DFT results

Crystal & Symmetry & System & Theory & Remark & Result & observed \\
\hline
CsNi2F6 & Fd-3m & - & r²SCAN+U & - & electric field gradient (EFG) V$_{zz}$ at nickel nuclei -0.19 ×10²¹ V/m²; EFG asymmetry parameter η at the Ni site 0.02; absolute value of eQV_zz/h at the nickel nucleus 0.748 MHz; highest pure quadrupole resonance frequency of nickel 0.374 MHz; electric field gradient (EFG) V$_{zz}$ at fluorine nuclei 15.1 ×10²¹ V/m² & - \\
NpFe$_2$Ge$_2$ & No. 12 & - & r2SCAN & - & second-order elastic constant C$_{11}$ 166 GPa; second-order elastic constant C$_{12}$ 74.5 GPa; second-order elastic constant C$_{13}$ 59.1 GPa; second-order elastic constant C$_{22}$ 154 GPa; second-order elastic constant C$_{23}$ 84.8 GPa; second-order elastic constant C$_{33}$ 152 GPa & - \\
Na$_2$BePH & No. 11 & - & r2SCAN & - & formation energy relative to the convex hull 32 meV/atom; E$_{coh}$ per atom 2.77 eV per atom; mass per unit volume 1.76 g/cm^3 & - \\
monoclinic BaAcTcN4 & P21/m & - & r2SCAN & - & electric field gradient (EFG) V$_{zz}$ at technetium nuclei -4.90 ×10²¹ V/m²; EFG asymmetry parameter η at the Tc site 0.10; absolute value of eQV_zz/h at the technetium nucleus 15.3 MHz; highest pure quadrupole resonance frequency of technetium 2.54 MHz & - \\
CsLiMgS$_2$ & No. 119 & (100)-oriented surface, slab thickness = 8.3 Å & HSEsol & doubtful: it includes the strain energy of another functional's geometry & surface energy per unit area 0.48 J/m^2 & - \\
non-crystalline As$_{39}$Te$_{28}$Ge$_{18}$Se$_{15}$ & - & - & r²SCAN with HSE06's shift & a learned potential made the glass & index of refraction (n) for 1550 nm light 3.634 & - \\
Sc4Ru3Ga & R-3m & - & r2SCAN & - & shear modulus μ 52.1 GPa; Young's modulus 139 GPa; ν 0.33; mass per unit volume 6.84 g/cm^3; bulk modulus −V(∂P/∂V) 135 GPa; universal elastic anisotropy index 0.27 & - \\
Ta3W & P4/mmm & - & r2SCAN & - & electronic density of states N(E$_F$) with SO coupling 1.03 per eV per atom; cohesive energy with SOC 7.57 eV per atom & - \\
CaZr2Pd3 & P4/mmm & - & r2SCAN & - & hyperbolic bandwidth 0.00 eV; average interband ε₂ between 800 and 2500 nm 27 & - \\
ZnAlPSe & R3m & Mg on Al's site & r²SCAN with HSE06 band edges & further charges may be stable & (0/-) CTL above the VBM 0.33 eV; (0/-) CTL below the CBM 2.59 eV & - \\
calcium indate & No. 91 & - & r2SCAN & - & shear modulus μ 51 GPa; Young's modulus 136 GPa & - \\
LaYMg$_2$Au$_4$ & No. 166 & - & r2SCAN & - & Mg–Au nearest-neighbor distance 2.83 Å; Y–Au nearest-neighbor distance 2.93 Å; La–Au nearest-neighbor distance 3.18 Å & - \\
V$_2$Rh$_3$ & No. 71 & - & r2SCAN & - & lowest zone-center optical phonon frequency (negative if imaginary) 92.93 1/cm & - \\
ordered CuGa$_{0.5}$Al$_{0.5}$Te$_2$ & No. 82 & - & WC & doubtful: it includes the strain energy of another functional's geometry & formation energy from the elements -0.19 eV per atom & - \\
Ca7W4O19 & C2/m & - & G0W0 from r²SCAN & - & onset energy of fast electron-initiated impact ionization (G0W0) 9.12 eV; calculated E$_g$ (G0W0, as used in the ionization rates) 4.65 eV; fast impact ionisation onset E$_{onset}$ for holes (G₀W₀) 16.7 eV; G_0W_0 lifetime τ$_e$ at E − E$_{CBM}$ = 15 eV 1.09 fs & - \\
cuprous chromite & No. 63 & at 1.5 gigapascals & HSE06 & - & maximum site-projected spin moment 2.836 μB & CuCrO2 (R-3m) at ambient pressure: ordered moment = 2.8 μB (single crystal, for Cr, 5 K, neutron diffraction) \\
CrSbS$_4$ & No. 12 & T/K = 600 & r²SCAN+rVV10 & - & κ-weighted median phonon group velocity for transport along the least conductive direction 1.6 km/s; median relaxation time of heat-carrying phonons along the lowest-κ direction 41 ps & - \\
Sr$_2$NiN$_2$ & No. 139 & - & r²SCAN shifted to the HSE06 gap & - & calculated onset energy in excess of the band gap E$_g$ 0.26 eV; direct absorption edge (α = 10 μm⁻¹) 3.10 eV; optical absorption coefficient for vertical transitions at a wavelength of 589 nm 0.00 per μm; η$_{max}$ of an ideal 0.5 μm thick solar cell (direct transitions only) 6.3 % & - \\
crystalline RuTi on amorphous Al2O3 with 7 O/nm² between them & - & - & r2SCAN & a learned potential made the glass & vacuum work function of the separated metal slab 4.594 eV; unrelaxed interfacial separation energy per unit area 2.888 J/m^2 & - \\
La$_6$CoRh & No. 148 & - & r2SCAN & - & average interband ε₂ between 800 and 2500 nm 42 & - \\
Fe4CoSi & P4/mmm & - & r2SCAN & - & maximum on-site magnetic moment 2.94 μB; net magnetization 0.00 T; absolute spin polarisation at the Fermi level 0.00 %; ferromagnetic stabilization energy relative to the lowest competing magnetic order -14 meV per magnetic atom & - \\
Cu2WO4 & P-1 & holes & r²SCAN + spin-orbit coupling & The undoped crystal's own electrons and holes change the coefficient by 10 μV/K or more up to 10¹⁹ per cm³ at 900 K, and the second set's often at heavier doping and lower temperature too. Those values, of which some even have their sign reversed, hang on the gap, and on giving electrons and holes the same relaxation time. r2SCAN usually makes a gap too narrow. HSE06 gives these bands a gap of 2.29 eV; The holes are so heavy that they may hop rather than move in bands, which the calculation assumes & Seebeck coefficient α for a doping density of 1e+18/cm³ at 900 K -4 μV/K; Seebeck coefficient α for a doping density of 1e+19/cm³ at 900 K 574 μV/K; Seebeck coefficient α for a doping density of 1e+20/cm³ at 900 K 403 μV/K; Seebeck coefficient α for a doping density of 1e+21/cm³ at 900 K 204 μV/K & - \\
MoNb2AlC3 & R3m & - & LDA & - & density of states within about 0.2 eV of the Fermi energy 0.333 states/eV per atom & - \\
Rb2Sc2ZrTe6 & C2/m & - & r²SCAN shifted to the HSE06 gap + spin-orbit coupling & - & calculated onset energy in excess of the band gap E$_g$ 0.50 eV; direct absorption edge (α = 10 μm⁻¹) 1.77 eV; optical absorption coefficient for vertical transitions at a wavelength of 589 nm 23 per μm; η$_{max}$ of an ideal 0.5 μm thick solar cell (direct transitions only) 15.4 % & - \\